## Ba4ScU3O12 in C2/m
r2SCAN+U results
E above hull: 26 meV/atom
ρ$_{calc}$: 7.58 g/cm^3

## CuGaF$_{6}$ in C2/m
HSE06 hybrid DFT results
theoretical E$_{g}$ (direct): 3.95 eV

## Y$_{4}$Ga$_{5}$Si$_{2}$ in P2/m
r2SCAN meta-GGA results
second-order elastic constant C$_{46}$: 0.8 GPa

## BeS(110) on top of hexagonal GaN(10$\bar{1}$0)
r2SCAN+rVV10 results
interfacial work of separation: 0.826 J m⁻²
shortest film–substrate distance: 1.59 Å
interface dipole potential step ΔV: 0.829 eV

## LaAlSi in I$\bar{4}$m2
r2SCAN meta-GGA results
reflection dip wavelength λ$_{dip}$: 470 nm
reflectance R(λ$_{dip}$): 43 %

## Y$_{6}$BiTe$_{5}$ in C2/m
r2SCAN+rVV10 results
intraband plasma frequency: 4.60 eV
RMS Fermi velocity: 6.75 ×10⁵ m/s
ρ·λ: 16.6 ×10⁻¹⁶ Ω m²
lowest free-carrier plasma energy: 4.33 eV
ħω_p (max): 4.76 eV
ρ × λ (best axis): 15.7 ×10⁻¹⁶ Ω m²

## Co3RhBi4 in P-3m1
r2SCAN+rVV10 results
ρ$_{calc}$: 11.55 g/cm^3
E$_{compound}$ − E$_{competing}$ phases: 227 meV/atom
cohesive energy: 3.73 eV atom⁻¹
DOS at the Fermi level: 0.54 per eV per atom

## skippenite (Bi2Se2Te) in R-3m, Ge substituting for Se, 1 in 14
r2SCAN+D3(BJ) results
theoretical maximum gap around the Fermi energy: 0.432 eV
theoretical electronic gap between occupied and empty levels: 0.109 eV
lab value: undoped Bi2Se2Te (alloy, R-3m): band gap = 0.25 eV (ARPES at 10-80 K)

## magnesite (MgCO3) in R-3c, holes
HSE06 + SOC results
maximum S²σ/τ at 300 K: 45 ×10¹⁰ W/(m K² s)
maximum S²σ/τ at 600 K: 64 ×10¹⁰ W/(m K² s)
maximum S²σ/τ at 900 K: 68 ×10¹⁰ W/(m K² s)

## Na$_{3}$Li$_{3}$Al$_{2}$F$_{12}$ in Ia$\bar{3}$d
HSE06 hybrid DFT results
theoretical E$_{g}$ (direct): 9.72 eV
theoretical E$_{g}$ (with SOC): 9.72 eV

## tungsten sulfide selenide in P$\bar{6}$m2, point defect $\mathrm{Re_{W}}$, 1d site at (1/3, 2/3, 0.5), at the chemical potential limit minimizing the defect formation energy
r2SCAN+rVV10 with HSE06 band edges results
formation energy ΔE$_{f}$ with the Fermi level at the center of the bandgap: 0.32 eV

## tetragonal bismuth(III) oxychloride in P4/nmm, point defect $\mathrm{H_{i}}$, under the most favorable growth conditions for the defect
r2SCAN+rVV10 with HSE06 band edges results
formation energy ΔE$_{f}$ with the Fermi level at the center of the bandgap: 0.79 eV

## LaY$_{2}$Rh$_{2}$ in Cmcm
r2SCAN meta-GGA results
cell volume per atom: 25.5 Å³/atom

## La$_{4}$Si$_{2}$O$_{7}$Se$_{3}$ in I4$_{1}$/amd, point defect $\mathrm{Zr_{La}}$, Wyckoff site 16h, x = 0, y = 0.01, z = 0.33
r2SCAN with HSE06 band edges results
number of unpaired electrons in the +1 charge state: 0.00
number of unpaired electrons in the 0 charge state: 1
number of unpaired electrons in the -1 charge state: 2
number of unpaired electrons in the -2 charge state: 3

## monoclinic CaPtH₂F₈ in C2/m
r2SCAN+rVV10 results
hole mass along the a-axis: 4.7 m_0
effective hole mass parallel to b: 6.3 m_0

## A15 Nb3Sn in Pm-3n
r2SCAN meta-GGA results
cell length a: 5.305 Å
ρ$_{calc}$: 8.841 g/cm^3
average nearest-neighbour interatomic distance: 2.731 Å
lab value: a = 5.29 Å, density = 8.92 g/cm³ (Cr3Si type, from X-ray cell, X-ray density)

## K$_{3}$TlU$_{2}$Se$_{6}$ in C2/m
r2SCAN+rVV10 results
average Bader volume of K: 22.0 Å^3
average Bader volume of Tl: 31.2 Å^3
average Bader volume of U: 21.6 Å^3
average Bader volume of Se: 38.2 Å^3

## Y$_{3}$Al$_{5}$O$_{12}$ garnet
BLYP results
isotropic shear modulus: 102 GPa
orientation-averaged Young's modulus: 252 GPa
orientation-averaged Poisson's ratio: 0.240
c$_{11}$: 290 GPa
c$_{12}$: 97.1 GPa
c$_{13}$: 97.1 GPa
lab value: shear modulus = 115.7 GPa (ceramic), Young's modulus = 300 GPa (ceramic), Poisson's ratio = 0.25 (garnet, single crystal, average from measured elastic constants, Brillouin scattering), C11 = 332 GPa (garnet, single crystal), C12 = 106.4 GPa (cubic, single crystal, 298 K)

## MgCd$_{2}$BeS$_{4}$ in I$\bar{4}$
r2SCAN+rVV10 results
ρ$_{calc}$: 3.78 g/cm^3
E$_{compound}$ − E$_{competing}$ phases: 41 meV/atom
cohesive energy: 3.67 eV atom⁻¹

## SrAg$_{2}$GaSi in I4mm
PET-OMat-S (machine-learned potential) results
c$_{44}$: 30.21 GPa
Poisson's ratio from the Hill-averaged bulk and shear moduli: 0.301
longitudinal sound velocity v$_{l}$ (polycrystalline): 3.904 km/s
aggregate shear-wave velocity V$_{S}$: 2.083 km/s
elastic Debye temperature θ$_{D}$: 249.3 K

## Na$_{2}$PdO$_{3}$ in C2/m
LDA+U results
cell volume per atom: 10.6 Å³/atom

## NiPdSn in P2$_{1}$/m
r2SCAN meta-GGA results
electronic density of states at the Fermi level N(E$_{F}$): 0.42 per eV per atom

## LiTl(SeO$_{4}$)$_{2}$ in C2/m
r2SCAN meta-GGA results
electron DOS effective mass: 0.56 m_0
effective density of states in the conduction band at 300 K: 1.1e+19 per cm³
energy distance from the lowest conduction band to the next: 2.90 eV
effective hole mass: 2.8 m_0
m*$_{DOS}$,h: 3.9 m_0
300 K effective density of valence-band states N$_{V}$: 1.9e+20 per cm³

## calcium manganese chloride (CaMnCl₄), manganese-site gallium (Ga_Mn) in a sheet, 1 in 6
r2SCAN meta-GGA results
valence band maximum below the vacuum level: 5.75 eV

## Fm-3m MgO(100) on Fd-3m C(111)
r2SCAN+rVV10 results
shortest film–substrate distance: 1.48 Å

## SrYAuSe$_{3}$ in P2$_{1}$/m, holes
HSE06 + SOC results
maximum S²σ/τ at 300 K: 7.0 ×10¹⁰ W/(m K² s)
maximum S²σ/τ at 600 K: 14 ×10¹⁰ W/(m K² s)
maximum S²σ/τ at 900 K: 18 ×10¹⁰ W/(m K² s)

## LaAu$_{4}$In$_{3}$ in R$\bar{3}$m
r2SCAN meta-GGA results
spectral width of the hyperbolic regime: 0.00 eV
average interband dielectric loss factor ε″ over the 800–2500 nm band: 46

## Ti$_{3}$Ni$_{4}$ in I4/mmm
GGA-PBEsol results
average DOS within approximately ±0.2 eV of the Fermi level: 1.067 states/eV per atom

## Ca4Al6O13 in I-43m, Fe substituting for Al, 1 in 12
DD-RSH-CAM results
theoretical maximum gap around the Fermi energy: 7.894 eV
theoretical electronic gap between occupied and empty levels: 7.894 eV
net spin magnetic moment per cell: 5 μ_B
highest spin moment of any atom: 4.288 μ_B

## LaZnAl$_{2}$Ge in I4mm
HSE03 results
theoretical band gap: 0.00 eV

## CsRb$_{2}$PdF$_{5}$ in P4/mbm
r2SCAN meta-GGA results
root-mean-square displacement of cesium along the c axis at 298 K: 0.182 Å
root-mean-square displacement of cesium perpendicular to the c axis at 298 K: 0.149 Å
root-mean-square displacement of rubidium along the c axis at 298 K: 0.135 Å
root-mean-square displacement of rubidium perpendicular to the c axis at 298 K: 0.127 Å
root-mean-square displacement of palladium along the c axis at 298 K: 0.106 Å
root-mean-square displacement of palladium perpendicular to the c axis at 298 K: 0.115 Å

## PbZr$_{3}$O$_{8}$ in I$\bar{4}$2m
r2SCAN meta-GGA results
energy separation ΔE to the next valence band: 0.04 eV